Simulation summary

Formula	Symmetry	Method	Rigidity modulus μ of the isotropic aggregate [GPa]	Isotropic Young's modulus [GPa]	ν (polycrystalline)	Elastic stiffness c11 [GPa]	Elastic stiffness c12 [GPa]	Elastic stiffness c13 [GPa]	experiment
zircon-type ZrSiO4	-	HSE	107	278	0.296	416	66.3	156	shear modulus 108.92 GPa (zircon, single crystal, 298 K, Hill average from single-crystal elastic constants, ultrasonic pulse), Young's modulus 210 GPa (zircon), Poisson's ratio 0.25 (zircon, 298 K), C11 423 GPa (zircon), C12 69.2 GPa (zircon), C13 154.2 GPa (zircon, single crystal, 298 K)
Cs2AgBiCl6 double perovskite	Fm-3m	revPBE+D3	9.13	24.3	0.332	38.7	16.9	16.9	C11 42.8 GPa (single crystal, 293 K, Brillouin light scattering), C12 21.2 GPa (single crystal, 293 K, Brillouin light scattering)
hcp yttrium	P6_3/mmc	HSE06+D3	32.1	77.3	0.204	94.5	30.2	16.3	shear modulus 25 GPa (polycrystal, 298 K), Young's modulus 65 GPa, Poisson's ratio 0.246 (hcp), C11 75 GPa, C12 29 GPa, C13 21 GPa (hcp, single crystal, 300 K)
ZnTe	F-43m	revPBE	21.6	54.8	0.267	58.5	29.6	29.6	shear modulus 23.4 GPa, Young's modulus 61 GPa (literature aggregate value), Poisson's ratio 0.3, C11 72.2 GPa (cubic), C12 40.7 GPa (cubic)